T1-Mo5Si3: calculated and measured properties

C66
- calculated, r²SCAN: 147 GPa
- expt.: 140 GPa (single crystal)

C33
- calculated, r²SCAN: 423 GPa
- expt.: 390 GPa (single crystal)

C11
- calculated, r²SCAN: 459 GPa
- expt.: 446 GPa (single crystal)

C13
- calculated, r²SCAN: 152 GPa
- expt.: 140 GPa (single crystal)

Poisson's ratio
- calculated, r²SCAN: 0.28
- expt.: 0.278 (single crystal, average of single-crystal elastic constants)

Heat capacity at 300 K
- calculated, a learned potential, quasi-harmonic to first order, at constant pressure, without any electrons' part, on a structure that the potential relaxed and DFT didn't: 177.6 J/(K mol Mo5Si3)
- calculated, r²SCAN: 180.8 J/(K mol Mo5Si3)
- expt.: 43.095 cal/(mol K) (heat capacity, 298 K)

Resistivity at 300 K
- calculated, r²SCAN: 43.98 μΩ cm
- expt.: 45.9 μΩ cm (tetragonal T1)